Calculated properties

Experimentally, GeCl4 (P21/c) has a volume of 29.76 Å³/atom (193 K, diffraction). When GeCl4 [P21/c] is calculated with r2SCAN+rVV10, the volume is 28.1 Å³ per atom. As measured, ZnO (P63mc) has a volume of 11.90 Å³/atom (293 K, diffraction). When rock-salt ZnO is calculated with GGA-PBE, the volume is 10.2 Å³ per atom. When KAgS [P63/mmc] (element: K) is calculated with r2SCAN, harmonic, the lowest optical phonon at Γ (negative if imaginary) by r2SCAN is 53 cm⁻¹, the highest phonon at Γ without the LO shift by r2SCAN is 204 cm⁻¹, the lowest phonon among the waves that double the cell (negative if imaginary) by r2SCAN is 35 cm⁻¹, the most imaginary phonon (negative, or 0 if there is none) by r2SCAN is 0 cm⁻¹, the top of the phonon spectrum by r2SCAN is 287 cm⁻¹ and the mean phonon frequency by r2SCAN is 132 cm⁻¹. We ran r²SCAN on MgAuGa [Pnma] and found that its magnetic moment is 0.00 μB per atom. When CaCd2As2 [P-3m1] is calculated with GGA-PBEsol, the bulk modulus is 56 GPa. When Y2HgF7 [C2/m] is calculated with GGA-PBE, the formation energy is -3.48 eV per atom. Experimentally, As2Te3 (C2/m) has a formation enthalpy of -38 kJ/mol. When As2Te3 [Cc] is calculated with rev-vdW-DF2, the formation energy is 0.05 eV per atom. We ran DD-RSH-CAM with spin-orbit coupling on Sr2AtIF2 [P4mm] and found that its computed excess of the least direct gap over the band gap by DD-RSH-CAM is 0.00 eV. When Sr3AlNbO7 [I4mm] is calculated with GGA-PBEsol, the density is 5.277 g/cm³, the mean distance to the nearest neighbour is 2.070 Å, the lattice constant a is 3.897 Å, the lattice constant c is 20.50 Å and the mean distance from the Al site to its 5 nearest neighbours is 1.940 Å. We ran MS2 on ceria (CeO2) [Fm-3m] (-1.5% isotropic strain within the (001) plane) and found that its energy relative to the unstrained cell is 8.327 meV/atom and its mean in-plane stress, positive in tension is -6.356 GPa. When NiAs-type LaI is calculated with LDA (VWN), the density of states within about 0.2 eV of the Fermi level is 0.585 states/eV per atom and the mean Fermi velocity is 3.766 10⁵ m/s. When SiC (P63mc) is measured, the band gap is 2.86 eV (8H, indirect, exciton gap). When 8H-SiC [P63mc] is calculated with HSE, the computed band gap is 2.65 eV. When ordered Ga0.5Al0.5Sb [P-4m2] is calculated with PBE+D3 (remark: doubtful), the electron effective mass is 0.04 electron masses. We ran time-dependent r2SCAN on RhIr8Pt [P4/m] and found that its main peak of electron energy loss by TDDFT is 34.0 eV. When CHONS [P-1] is calculated with r2SCAN+D4, the density is 1.94 g/cm³ and the energy above competing phases is 386 meV/atom. When the (010) facet of Si2CGe [Cm] (8.5 Å thin film) is calculated with RPBE (remark: doubtful: it includes the strain energy of another functional's geometry), the surface energy is 0.82 J/m². In experiments on unstrained SnO2 (rutile (cassiterite), P42/mnm), the highest zone-centre phonon is 773 cm⁻¹ (Raman). We ran GGA-PBEsol on rutile SnO2 (-1% uniaxial deformation along [001]) (remark: without LO-TO splitting) and found that its highest zone-center phonon is 736 cm⁻¹. When Zr2NCl2 [R-3m] is calculated with r2SCAN+rVV10, the magnetic moment is 0.00 μB per atom. We ran r2SCAN+rVV10 on Co(OH)F [Pnma] and found that its density is 4.30 g/cm³ and its cohesive energy is 4.31 eV/atom. When YAuGe [P63mc] is calculated with GGA-PBE, the formation energy is -0.85 eV per atom. When the (10-10) facet of AuCuSn2 [P-3m1] (3.7 Å thin film) is calculated with WC, the surface energy is 0.83 J/m². We ran G₀W₀@r2SCAN on NbBr4F [I-4] (start: r²SCAN) and found that its least direct gap by G0W0 from r2SCAN is 3.58 eV and its excess of the least direct gap over the band gap by G0W0 from r2SCAN is 0.02 eV. Experimentally, unstrained K (Im-3m) has a volume of 72.23 Å³/atom (78 K, diffraction). When body-centered cubic K (+1% uniaxial deformation along [110]) is calculated with DFT-LDA, the volume is 58.7 Å³ per atom. As measured, unstrained W (Im-3m) has a volume of 15.85 Å³/atom (diffraction). When W (+1% isotropic strain within the (111) plane) is calculated with GFN1-xTB (tight binding), the volume is 17.3 Å³ per atom. When ordered InP0.5As0.5 [R-3m] is calculated with GFN1-xTB (tight binding), the lowest optical phonon at the zone centre (negative if imaginary) is 130.2 cm⁻¹. We ran GGA-PBE on B2 ZrRu [Pm-3m] (remark: doubtful) and found that its mean Fermi velocity is 5.991 10⁵ m/s. We ran GGA-PBE on Li2YAu4 [I4/mmm] and found that its volume is 18.6 Å³ per atom. When RhAl [P63/mmc] is calculated with PET-OMAD-S (machine-learned potential) (remark: without LO-TO splitting), the highest zone-center phonon is 370 cm⁻¹. When Cd-MOF-74 with Ni substituted at 3 of the six metal sites and F on the linker rings is calculated with PBE-D4, the binding of PH3 is 90.6 kJ/mol, the density is 1.46 g/cm³, the largest sphere that fits is 11.3 Å and the largest sphere that passes is 10 Å. We ran r²SCAN on BaZnBr4 [Pnna] and found that its formation energy is -1.80 eV per atom. We ran r2SCAN+rVV10 on a freestanding sheet of ordered SnS1.5Se0.5 [Cm] (1L) and found that its cleavage energy is 0.26 J/m². In experiments on unstrained NbN (δ, cubic, Fm-3m), the band gap is 0 eV (a metal, no gap). When WC-type NbN [P-6m2] (+2% uniaxial strain along [1-100]) is calculated with GGA-PBEsol, the computed band gap is 0.00 eV.